crystal, symmetry, case, functional, result, experiment
hexagonal TiGa₂, P6/mmm, -, PET-OMat-S (machine-learned potential), formation energy per atom -0.3 eV/atom, -
orthorhombic ScOCl, Pmmn, -, DFT (r2SCAN), formation energy per atom -3.3 eV/atom, formation enthalpy -957.3 kJ/mol (298 K)
hexagonal HfBe₇, P6̄m2, -, DFT-PBEsol, electronic density of states near the Fermi level (within about 0.4 eV) 0.475 states/eV per atom; highest Γ-point phonon frequency of the simulation cell 626.9 cm^-1, -
Tl2MgO4, Imma, -, DFT (r2SCAN), mass per unit volume 8.60 g cm⁻³; signed distance to the hull of all other phases (positive above) 33 meV atom⁻¹; cohesive energy (E_coh) 3.84 eV/atom, -
orthorhombic OsC₂, Pmmn, -, DFT (r2SCAN), mean atomic volume 11 Å³/atom, -
trigonal MgSnTeO₆, P312, -, DFT (r2SCAN), calculated minimum direct energy gap 3.06 eV, -
cubic Cs₂AgBiBr₆, -, -, HSE06@PBE, calculated VBM–CBM gap 2.2 eV, "band gap 2.19 eV (double perovskite, earlier high-pressure experiment)"
SrSi2, P6/mmm, -, RPBE, electronic density of states near the Fermi level (within about 0.2 eV) 0.613 states/eV per atom; average Fermi velocity 6.299 10⁵ m/s, -
cubic Mn₃RhC, Pm3̄m, "double counting: fixed, kelvin: 600", PBEsol+DMFT at 600 K with a fixed double counting, "magnetic-ion character at the poorer band edge in DMFT, set to 0 if gapless or if a wide band determines the gap 0.0 %", -
tetragonal PbHgSiTe₄, I4̄, -, r²SCAN+rVV10, formation energy per atom -0.2 eV/atom, -
rock-salt GdN, -, -, DFT (r2SCAN), largest atomic magnetic moment 6.93 μB; magnetic polarization J 2.65 T; absolute value of the spin polarization at EF 100 %; E(lowest non-FM order) − E(FM) 10 meV per magnetic atom, "saturation moment per atom 3.3 μB (0 K); GdN (Fm-3m): ordered moment 7 μB (film, 79.4 nm, for Gd, SQUID saturation magnetisation)"
CuTaTc2S4, P-1, -, DFT (r2SCAN), mean atomic volume 17 Å³/atom, -
tetragonal YRu₂Si₂, I4/mmm, -, SevenNet-0 (machine-learned potential), mean atomic volume 17 Å³/atom, -
YMgZn2, Fm-3m, -, DFT (r2SCAN), "lowest principal value of ρe-ph at room temperature from the r2SCAN functional 11.36 uOhm cm; maximum-to-minimum directional resistivity ratio from the r²SCAN functional 1; ρph(77 K) from Ziman's resistivity formula 2.02 uOhm cm; temperature coefficient of resistivity (TCR) due to electron-phonon scattering at room temperature, calculated with r2SCAN 0.35 % per K; Drude relaxation time at room temperature (r2SCAN) 13.5 fs; plasma energy ħω_p (r2SCAN) 5.66 eV", -
monoclinic Na₂ZrSe₃, C2/m, -, r²SCAN+rVV10, calculated VBM–CBM gap 1.6 eV, -
rock-salt RbCl, Fm3̄m, external pressure of 0.5 GPa, SCAN, mean atomic volume 35 Å³/atom, RbCl (Fm-3m) at ambient pressure: volume 35.63 Å³/atom (diffraction)